Computed values

1. CuGa4PdSc2 (space group #38): r2SCAN TCR at 300 K 0.36 % per K, ρ(77 K) 4.4 μΩ cm, 8 nm wire resistivity at 300 K along the best of three axes 41 μΩ cm, 300 K current-weighted mean free path of conduction electrons 10 nm, Drude relaxation time at 300 K 15 fs, Wiedemann–Franz estimate of κ_e at T = 300 K 26 W/(m·K)
2. Mo6VW (space group #123): r2SCAN a-axis resistivity at 300 K 6.5 μΩ cm, ρ (I ∥ c) at 300 K 6.8 μΩ cm
3. BaLa2MnS5 (space group #140): r2SCAN m_n* parallel to the (001) plane 0.50 m_0, effective electron mass in the c direction 1.1 m_0
4. FK2NbO3 (space group #107): r²SCAN shifted to the HSE06 gap n_o(589 nm) 1.94, real part of the refractive index for E ∥ c at 589 nm 1.82
5. C7H9CuNO7P2 (space group P-1): HSE06 maximum absolute local magnetic moment on Cu (atomic-sphere integration) 0.76 Bohr magnetons
6. PdTaTe4 (space group #8): r²SCAN+rVV10 ρ 8.280 g/cm3, average nearest-neighbor distance ⟨d_NN⟩ 2.706 angstrom, a-axis lattice constant 14.11 angstrom, lattice parameter b 3.819 angstrom, c-axis lattice parameter 6.486 angstrom, lattice angle β of the conventional cell 113.7 deg
7. Lu2O5Ti (space group #63), Mg interstitial: r²SCAN, against HSE06's band edges depth of the defect's deepest level from the nearer band edge 0.93 eV
8. huntite-type Al3B4O12Y, under 12 GPa pressure: PBEsol volume per atom 8.5 Å³/atom [measured: Al3B4O12Y (R32) at ambient pressure: volume = 9.03 Å³/atom (diffraction)]
9. Ga2SbSe4 (space group #126): r²SCAN + spin-orbit coupling band gap E_g including spin-orbit coupling (r2SCAN) 1.97 eV
10. trigonal GST(0001) with a cubic potassium chloride (100) overlayer: r²SCAN+rVV10 interface separation energy 0.193 J/m2, d_min (film–substrate) 3.62 angstrom, dipole-induced potential shift at the interface -0.277 eV
11. AgSeSn (space group #14): r²SCAN+rVV10 L* 71, CIELAB a* (+ red, − green) 0.00, colour coordinate b* -3, CIELAB chroma C* 3
12. CeLiS4Y (space group #74): r²SCAN+rVV10 energy spacing of the two uppermost valence bands 0.03 eV
13. As2MgNi5 (space group #71): r2SCAN EFG V_zz (Mg) 1.05 ×10²¹ V/m², asymmetry parameter η of the Mg EFG tensor 0.73, Mg NQCC (absolute value) 5.06 MHz, position of the highest-frequency peak in the magnesium NQR spectrum 1.40 MHz, EFG V_zz (As) 6.59 ×10²¹ V/m², asymmetry parameter η of the As EFG tensor 0.95
14. F2NiS2 (space group #2): r²SCAN+rVV10 volume per atom 14.7 Å³/atom
15. simmonsite AlF6LiNa2, hole carriers: HSE06 + spin-orbit coupling (remark: The holes are so heavy that they may hop rather than move in bands, which the calculation assumes) Seebeck coefficient at 600 K and a carrier concentration of 1e+18 cm⁻³ 911 uV/K, Seebeck coefficient at 600 K and a carrier concentration of 1e+19 cm⁻³ 713 uV/K, Seebeck coefficient at 600 K and a carrier concentration of 1e+20 cm⁻³ 515 uV/K, Seebeck coefficient at 600 K and a carrier concentration of 1e+21 cm⁻³ 316 uV/K
16. NbTa11 (space group #65): r2SCAN imaginary part of the interband dielectric function at 0.5 eV 16, imaginary part of the interband dielectric function at 0.75 eV 6.9, imaginary part of the interband dielectric function at 1 eV 6.4, imaginary part of the interband dielectric function at 1.25 eV 7.4, imaginary part of the interband dielectric function at 1.5 eV 7.2, imaginary part of the interband dielectric function at 2 eV 5.9
17. AsMgPSr2 (space group #36), hole carriers: r²SCAN + spin-orbit coupling Seebeck coefficient at 600 K and a carrier concentration of 1e+18 cm⁻³ 586 uV/K, Seebeck coefficient at 600 K and a carrier concentration of 1e+19 cm⁻³ 389 uV/K, Seebeck coefficient at 600 K and a carrier concentration of 1e+20 cm⁻³ 207 uV/K, Seebeck coefficient at 600 K and a carrier concentration of 1e+21 cm⁻³ 84 uV/K
18. InPSeSn (space group #156): PET-OMAD-S+D3(BJ) (machine-learned potential) lowest ω_opt(Γ) (< 0 if imaginary) 44.91 cm-1
19. C14H12CoN4O5 (space group #12): r²SCAN+rVV10 N 2p electron count per atom (filled states) 3.1, VBM-referenced center of mass of the occupied N 2p partial DOS -6.08 eV, H 1s electron count per atom (filled states) 0.6, VBM-referenced center of mass of the occupied H 1s partial DOS -7.52 eV
20. As2La4SeTe (space group #10): r²SCAN+rVV10 resistivity × MFP, worst axis 25.1 ×10⁻¹⁶ Ω m²
21. O4TaV (space group #65): HSE06 calculated minimum direct band gap 2.93 eV, ρ 7.40 g/cm3, ΔE vs. competing phases 38 meV atom⁻¹
22. Ga4La3Pt7 (space group #12): r2SCAN Ga 4s electron count per atom (filled states) 1.2, band center ε_4s − E_F of occupied Ga states -6.82 eV, Ga 4p electron count per atom (filled states) 2.1, band center ε_4p − E_F of occupied Ga states -3.49 eV
23. La2Pd2Sb (space group #127): r2SCAN imaginary part of the interband dielectric function at 3 eV 14, imaginary part of the interband dielectric function at 5 eV 8.4
24. OSr2Te (space group #129): HSE06 calculated VBM–CBM gap 1.78 eV
25. Cr3S2Se2 (space group #12): r2SCAN volume per atom 18.4 Å³/atom
26. AlCaMg (space group #38): r2SCAN volume per atom 24.3 Å³/atom
27. NiCuBi (space group P4/nmm): r2SCAN reflectance (λ = 450 nm) 47 %, reflectance (λ = 550 nm) 58 %, reflectance (λ = 633 nm) 56 %, reflectance (λ = 650 nm) 55 %
28. MgO8Zn7 (space group #156), hole carriers: HSE06 + spin-orbit coupling Seebeck coefficient at 300 K and a carrier concentration of 1e+18 cm⁻³ 643 uV/K, Seebeck coefficient at 300 K and a carrier concentration of 1e+19 cm⁻³ 446 uV/K, Seebeck coefficient at 300 K and a carrier concentration of 1e+20 cm⁻³ 254 uV/K, Seebeck coefficient at 300 K and a carrier concentration of 1e+21 cm⁻³ 104 uV/K
29. BaZnGa (space group Imm2): r2SCAN Ba 5d projected DOS at the Fermi level (states/eV per Ba atom) 0.63, Zn 3d projected DOS at the Fermi level (states/eV per Zn atom) 0.006, Ga 4s projected DOS at the Fermi level (states/eV per Ga atom) 0.022, Ga 4p projected DOS at the Fermi level (states/eV per Ga atom) 0.35
30. CaHgO4Pb (space group #10): r²SCAN + spin-orbit coupling spin splitting ΔE_VB 0.00 meV, spin-splitting parameter α of the valence band 0.00 eV Å, spin splitting Δ_CB 0.00 meV, linear spin-splitting coefficient of the conduction band 0.00 eV Å
31. AgBiVO5 (space group P-1): r2SCAN EFG V_zz (V) -1.80 ×10²¹ V/m², asymmetry parameter η of the V EFG tensor 0.44, V NQCC (absolute value) 2.26 MHz, position of the highest-frequency peak in the vanadium NQR spectrum 0.475 MHz
32. Zn5Zr (space group #65): r2SCAN EFG V_zz (Zr) 1.72 ×10²¹ V/m², asymmetry parameter η of the Zr EFG tensor 0.27, Zr NQCC (absolute value) 7.33 MHz, position of the highest-frequency peak in the zirconium NQR spectrum 2.17 MHz